Computed values

We ran r2SCAN+U on Mg2Co3O8 in P-1 (T = 600 K) and found that its frequency at 50% cumulative lattice thermal conductivity is 110 1/cm and its frequency at 90% cumulative lattice thermal conductivity is 235 1/cm.
We ran TM on L12 Pt3Fe and found that its density of states within about 0.4 eV of the Fermi energy is 1.000 states/eV per atom, its spin polarization ratio near the Fermi energy is -35.25 % and its largest local spin magnetic moment μ_spin is 3.303 μ_B. Experimentally, it has an ordered moment of 3.3 μB (for Fe, neutron diffraction).
When Ge-Te-Se glass (33 at.% Te and 24 at.% Se, balance Ge) is calculated with r2SCAN with HSE06's shift (remark: a learned potential made the glass), the refractive index at 1550 nm is 3.946.
When Ca2Hg2Zn3S7 in Cm is calculated with DFT-r2SCAN, the effective mass of electrons is 0.23 m_0.